Computed values

[r²SCAN] Nb6CuGa (Pm-3): electric field gradient V_zz at Nb = 13.2 ×10²¹ V/m², quadrupole asymmetry parameter for niobium = 0.16, absolute value of eQV_zz/h at the niobium nucleus = 102 MHz, highest pure quadrupole resonance frequency of niobium = 17.0 MHz, electric field gradient V_zz at Cu = 0.00 ×10²¹ V/m², electric field gradient V_zz at Ga = 0.00 ×10²¹ V/m²
[r²SCAN] Zn2InSb2 (I4/mmm), (110) biaxial strain, ε = +1.2%: strain component in the direction normal to (110) = -1.530 %
[HSE06] Cd4MnTe5 (I-4): calculated band gap E_g = 1.93 eV; vs expt.: Cd4MnTe5 (alloy, F-43m): band gap = 1.72 eV (UV-visible-NIR absorption edge)
[PBEsol] TaNbNiAl (F-43m), keeping the TaMoNiAl lattice: bulk elastic modulus = 203 GPa